Crystal & Space group & Case & measured & Method & Remark & Result \\
\hline
Ba₄O₃F & Pm-3m & - & - & DFT (r2SCAN) & - & ratio of absorption cross-section to particle volume for a small sphere suspended in water at wavelengths of 400 to 700 nm 2.4 μm²/μm³; ratio of absorption cross-section to particle volume for a small sphere suspended in water at wavelengths of 700 to 1350 nm 44 μm²/μm³ \\
K₂CuIrH₆ & P-3m1 & under biaxial strain of +1% in the (0001) plane, other dimensions fixed & - & DFT (r2SCAN) & - & lowest q = 0 optical phonon frequency ν_opt (minus sign if imaginary) -55.49 cm^-1 \\
a-Al₂Zr₂O₇ on GaN & - & - & - & dielectric-dependent PBE0 & a learned potential made the glass & computed band-gap energy of the gate insulator 6.333 eV \\
SnP2S6 & R3 & - & band gap = 2.3 eV (layered rhombohedral R3, single crystal, UV-Vis-NIR transmission) & DFT (r2SCAN) & - & E_g (r2SCAN, no SOC) 1.58 eV \\
MgRh2Zn8 & C2/m & - & - & DFT (r2SCAN) & - & ratio of absorption cross-section to particle volume for a small sphere suspended in water at wavelengths of 400 to 700 nm 17 μm²/μm³; ratio of absorption cross-section to particle volume for a small sphere suspended in water at wavelengths of 700 to 1350 nm 4.3 μm²/μm³ \\
chalcopyrite BeSiN₂ & - & - & - & DFT (r2SCAN) & - & maximum squared thickness-shear coupling factor 0.1 %; largest effective e_31 of a substrate-clamped film 0.11 C/m2; largest piezoelectric energy harvesting (PEH) figure of merit 0.2 GPa \\
BaBiAs2 & C2/m & - & - & r²SCAN+rVV10 & - & shear elastic modulus 22 GPa; Young's modulus E 56 GPa \\
FeCo₃Ga₂ & P-3m1 & - & - & DFT (r2SCAN) & - & DOS at E_F 0.25 per eV per atom \\
KIn₂F₇ & Immm & - & - & DFT (r2SCAN) & - & principal EFG component V_zz at the In site 3.23 ×10²¹ V/m²; EFG asymmetry parameter η at the In site 0.40; absolute value of the nuclear quadrupole coupling constant of indium 60.4 MHz; highest ν_NQR(In) 9.93 MHz \\
SrZnSi & P6₃/mmc & - & density = 4.13 g/cm³ (Ni2In type, direct density measurement) & r²SCAN+rVV10 & - & ρ 4.24 g cm⁻³; energy relative to competing phases -58 meV atom⁻¹; cohesive energy of the solid 3.33 eV/atom; density of states at the Fermi level 0.18 per eV per atom \\
MgGa2SiAs4 & I-42m & - & - & HSE06 + SOC & - & intrinsic Seebeck coefficient at 900 K with DOS scattering -800 μV/K \\
Cs₂Mg₅Sn₃ & I4/mmm & - & - & DFT (r2SCAN) & - & resistivity–mean free path product along the worst axis 411 ×10⁻¹⁶ Ω m² \\
GeAsP & P21 & electrons & - & HSE06 + SOC & - & largest ratio of power factor to scattering time at 300 K 8.6 ×10¹⁰ W/(m K² s); largest ratio of power factor to scattering time at 600 K 25 ×10¹⁰ W/(m K² s); largest ratio of power factor to scattering time at 900 K 52 ×10¹⁰ W/(m K² s) \\
RbNa2Np2O7 & I4/mmm & - & - & DFT (r2SCAN) & - & enthalpy of formation -2.75 eV/atom \\
NiSbTe & Pmn2₁ & - & - & DFT (r2SCAN) & - & imaginary part of the dielectric constant due to interband transitions at 3 eV 18; imaginary part of the dielectric constant due to interband transitions at 5 eV 6.8 \\
Ba₂N & R-3m & (10-11) surface, terminated by Ba over N & - & r²SCAN+rVV10 & - & vacuum work function 2.21 eV \\
NaTaSb2O8 & Cmmm & - & - & DFT (r2SCAN) & - & hull distance 38 meV atom⁻¹; cohesive energy of the solid 5.11 eV/atom; ρ 6.71 g cm⁻³; ΔH_f (incl. SOC) -2.031 eV/atom \\
RbHSeO₄ & P1 & - & - & DFT (r2SCAN) & signs depend on the cell's orientation & e21 0.05 C/m2; e22 0.11 C/m2; e23 0.00 C/m2; e24 0.00 C/m2; e25 -0.10 C/m2; e26 0.00 C/m2 \\
MgAl₂Te₃Se & P1 & - & - & r²SCAN+rVV10 & - & C24 2.9 GPa; C25 0.5 GPa; C26 1.3 GPa; C34 2.8 GPa; C35 -2.9 GPa; C36 0.2 GPa \\
Cu₂Ag₅ & I4/mmm & - & - & DFT (r2SCAN) & - & unscreened free-carrier plasma energy ħω_p 8.73 eV; lowest unscreened intraband plasma energy over electric-field directions 8.34 eV; localised surface plasmon Q factor (−ε_1/ε_2) for 633 nm light 5.1; solar absorptance at zero transmittance 13 %; visible light transmission (VLT) through a 10 nm film 53 %; hyperbolic bandwidth 0.00 eV \\
Rh on GaN(10-10) & - & - & - & r²SCAN with HSE06 band edges & this method failed its lab check & Schottky barrier Φ_n 1.58 eV; Schottky barrier Φ_p 1.57 eV \\
YHfCo10 & Pmmm & - & - & DFT (r2SCAN) & - & average volume per atom 13.3 Å3/atom \\
cubic antiperovskite Ca₃GeO & Pm-3m & -0.75% uniaxial deformation along [001] & - & BEEF-vdW & without LO-TO splitting & highest optical phonon frequency at Γ 336 cm^-1 \\
ordered Mg₀.₁₂₅Zn₀.₈₇₅O & P3m1 & - & - & DFT (r2SCAN) & - & averaged Mg self-IFC 215 N/m; averaged Zn self-IFC 177 N/m; averaged O self-IFC 205 N/m \\
MnFe₁₄Co & Cmmm & - & - & DFT (r2SCAN) & metallic, and in good metals electrons carry most of the heat & Pugh's ratio B/G 2.25; longitudinal speed of sound 5.88 km/s; transverse elastic wave velocity v_t 3.10 km/s; Debye-averaged speed of sound 3.47 km/s; characteristic Debye temperature Θ 453 K; minimum lattice thermal conductivity κ_min 1.3 W m⁻¹ K⁻¹ \\
Fe2Rh6B & Fm-3m & (111) surface, 4.5 Å film & - & PBEsol+DMFT & - & maximum PM-phase persistent d-shell moment 2.996 μ_B; largest instantaneous d-shell moment m_inst 3.133 μ_B \\
InGaZnO4 & P2/m & Mg on Zn's site next to interstitial H, an ordered alloy & - & hybrid DFT (HSE06) & - & E_b for Mg_Zn× + Hᵢ• → (Mg_Zn-Hᵢ)• (energy released on pairing) 0.01 eV \\
Ca₂YNpN₄ & P2/m & - & - & r²SCAN shifted to the HSE06 gap & - & refractive index n (λ → ∞) 2.61; high-frequency dielectric constant 6.80; RI at 589 nm 2.85; double refraction at long wavelengths 0.334; birefringence Δn at 589 nm 0.411; direct optical absorption onset E_onset at 1 μm⁻¹ 1.74 eV \\
La₂RuAg & Amm2 & - & - & DFT (r2SCAN) & - & La–Ru nearest-neighbor distance 2.34 Å; Ru–Ag nearest-neighbor distance 3.11 Å \\
Y2PdPt3Al2 & P3m1 & - & - & DFT (r2SCAN) & - & intraband plasma frequency Ω_p 4.6 eV; root-mean-square Fermi velocity 0.56 ×10⁶ m/s; Fermi-level density of states g(E_F) summed over spin 0.49 per eV per atom; λ_ep 0.35; λ_tr 0.36; phonon energy at 50% of the integrated transport EPC strength λ_tr 14 meV \\
CoF₂(100)/SrTiO₃(110) heterojunction & - & - & - & r²SCAN+rVV10 with HSE06 band edges & - & valence band offset of CoF₂ with respect to SrTiO₃ 0.33 eV; conduction band offset of CoF₂ with respect to SrTiO₃ 1.96 eV \\
SnPtS₃Se & C2/m & - & - & DFT (PBEsol) & - & lowest q = 0 optical phonon frequency ν_opt (minus sign if imaginary) 67.02 cm^-1 \\